Q: What does r2SCAN+U give for cubic MnSrO3 (at 300 K)?
A: The median free path ℓ of the phonons that carry heat is 4.3 nm, the median group speed of heat-conducting phonon modes is 4.3 km s⁻¹ and the median lifetime of the phonons responsible for heat conduction is 1.1 ps.

Task: estimate the DFT-r2SCAN result for W2InLiO8 in C2/c, no. 15.
Answer: electron m* at 2° relative to [101] 1.7 m₀, electron m* (∥ b) 1.8 m₀ and electron effective mass along a direction 28° from [001] 11 m₀

Q: What does DFT-r2SCAN give for Al4Pt13Y6 in Im-3m, no. 229?
A: The Y-4d N(EF) per eV per Y atom is 0.40, the Pt-5d N(EF) per eV per Pt atom is 0.093 and the Al-3p N(EF) per eV per Al atom is 0.25.

Q: What does DFT-HSE06 give for LiMgVO4 in Cmcm?
A: The theoretical energy band gap is 5.23 eV.
Experimentally, it has a band gap of 3.43 eV (powder, UV-Vis diffuse reflectance).

Q: What does the study of a defect (r2SCAN, against HSE06's band edges, with one trapped carrier's self-interaction removed) give for Li vacancy in CsLiCl2 in P4/nmm?
A: The E_form (mid-gap Fermi level, growth conditions favoring the defect) is -0.42 eV.

Task: estimate the DFT-r2SCAN result for ScV4Mn5 in P4/mmm.
Answer: zz component of the Sc electric-field-gradient tensor in its principal axis system -3.33 ×10²¹ V/m², asymmetry parameter η of the Sc EFG tensor 0.00, Sc quadrupolar coupling constant CQ (absolute value) 17.7 MHz and highest-frequency Sc NQR line 3.79 MHz

Task: estimate the DFT-r2SCAN result for Bi12GeO20 in I23 (at 300 K).
Answer: median free path ℓ of the phonons that carry heat 9.2 nm, median group speed of heat-conducting phonon modes 1.6 km s⁻¹ and median lifetime of the phonons responsible for heat conduction 6.0 ps

Q: What does r2SCAN+U shifted to the HSE06 gap give for MgMn2Fe2P4O16 in P1, no. 1?
A: The RI (long-wavelength limit) is 2.03, the electronic part of the relative permittivity (εel) is 4.13, the index of refraction n for 589 nm light is 1.77, the long-wavelength refractive-index anisotropy is 0.327, the birefringence at 589 nm is 0.150 and the absorption threshold for vertical transitions at α = 1 μm⁻¹ is 0.94 eV.